Computed values

Within DFT (r2SCAN), Ti2NH (P-421m, #113) is found to have a calculated band gap E_g of 0.00 eV.

A free-standing 2D crystal of PbMgO2 (P4mm, #99) (number of layers: 2) was studied in r²SCAN+rVV10, where its cleavage energy equals 0.27 J/m².

Within DFT (r2SCAN), LuRhF6 (R-3) is found to have a magnetic moment per atom of 0.00 μB per atom.

When unstrained Be (P63/mmc) is measured, the band gap is 0 eV (a metal, no gap). Be (P63/mmc) (+2.4% uniaxial strain along [0001]) was studied in DFT-PBEsol, where its calculated band gap E_g equals 0.00 eV.

Within PET-MAD-S 1.6 (machine-learned potential), Mo2Ta (P-3m1, #164) is found to have a wavenumber of the lowest-lying optical phonon at the Brillouin zone centre (negative if imaginary) of 131.6 cm^-1.

A free-standing 2D crystal of ordered AlSe0.5S0.5 (R3m, #160) (number of layers: 2) was studied in HSE06+D3(BJ) (remark: doubtful), where its surface electron affinity equals 3.83 eV.

Within DFT (r2SCAN), hexagonal WC (P-6m2) (+2.25% biaxial strain in the (10-10) plane) is found to have a wavenumber of the lowest-lying optical phonon at the Brillouin zone centre (negative if imaginary) of 500.2 cm^-1.

Within DFT-PBEsol, ordered In0.5Al0.5N (P3m1, #156) (-3.6% (10-10) biaxial strain, out-of-plane dimension fixed) is found to have an energy difference ΔE with respect to the unstrained lattice of 44.59 meV per atom and an average in-plane normal stress (+ tensile, − compressive) of -16.42 GPa.